[DFT-PBEsol] B1 potassium bromide (KBr): orientation-averaged linear thermal expansion coefficient α_L(300 K) = 39.68 ppm/°C, mode-averaged Grüneisen parameter at room temperature = 1.598, molar heat capacity at constant pressure and 300 K = 51.86 J/(mol K), entropy S at T = 298.15 K = 96.30 J/(mol K) [experimental value: linear thermal expansion coefficient 43 10⁻⁶/K (cubic, single crystal), Grüneisen parameter 1.68 (298.15 K, thermodynamic), heat capacity 52.31 J/(mol K) (B1, 298.15 K), standard entropy 95.9 J/(mol K) (cubic, 298 K)]
[PET-OMAD-S (machine-learned potential)] zincblende magnesium selenide (MgSe): orientation-averaged linear thermal expansion coefficient α_L(300 K) = 5.809 ppm/°C, mode-averaged Grüneisen parameter at room temperature = 0.527, molar heat capacity at constant pressure and 300 K = 46.32 J/(mol K), entropy S at T = 298.15 K = 69.38 J/(mol K) [experimental value: MgSe (rock salt, Fm-3m): heat capacity 47.98 J/(mol K) (298 K), standard entropy 62.76 J/(mol K) (298 K)]
[DFT-PBEsol] Pb (Fm-3m): orientation-averaged linear thermal expansion coefficient α_L(300 K) = 22.90 ppm/°C, mode-averaged Grüneisen parameter at room temperature = 2.355, molar heat capacity at constant pressure and 300 K = 26.38 J/(mol K), entropy S at T = 298.15 K = 62.40 J/(mol K) [experimental value: linear thermal expansion coefficient 29.1 10⁻⁶/K (293 to 373 K, 99.9% pure), Grüneisen parameter 2.73 (fcc), heat capacity 26.9 J/(mol K) (at STP), standard entropy 64.81 J/(mol K) (298.15 K)]
[DFT-PBEsol] hafnon (hafnium silicate) (HfSiO4): orientation-averaged linear thermal expansion coefficient α_L(300 K) = 2.752 ppm/°C, mode-averaged Grüneisen parameter at room temperature = 0.737, molar heat capacity at constant pressure and 300 K = 100.98 J/(mol K), entropy S at T = 298.15 K = 91.20 J/(mol K) [experimental value: linear thermal expansion coefficient 3.6 10⁻⁶/K (298 to 1573 K, XRD)]
[DFT-PBEsol] InBiO4 (Cmmm): orientation-averaged linear thermal expansion coefficient α_L(300 K) = 3.833 ppm/°C, mode-averaged Grüneisen parameter at room temperature = 0.641, molar heat capacity at constant pressure and 300 K = 120.42 J/(mol K), entropy S at T = 298.15 K = 139.26 J/(mol K)
[PET-OMAD-S (machine-learned potential)] Nb6IrRh (Pm-3): orientation-averaged linear thermal expansion coefficient α_L(300 K) = 6.880 ppm/°C, mode-averaged Grüneisen parameter at room temperature = 1.685, molar heat capacity at constant pressure and 300 K = 193.60 J/(mol K), entropy S at T = 298.15 K = 288.56 J/(mol K)
[PET-OMAD-S (machine-learned potential)] SrCd (Pm-3m): orientation-averaged linear thermal expansion coefficient α_L(300 K) = 22.89 ppm/°C, mode-averaged Grüneisen parameter at room temperature = 1.480, molar heat capacity at constant pressure and 300 K = 50.72 J/(mol K), entropy S at T = 298.15 K = 101.10 J/(mol K)
[DFT-r2SCAN] chalcopyrite-type BeSiP2: orientation-averaged linear thermal expansion coefficient α_L(300 K) = 3.959 ppm/°C, mode-averaged Grüneisen parameter at room temperature = 0.639, molar heat capacity at constant pressure and 300 K = 74.72 J/(mol K), entropy S at T = 298.15 K = 64.72 J/(mol K)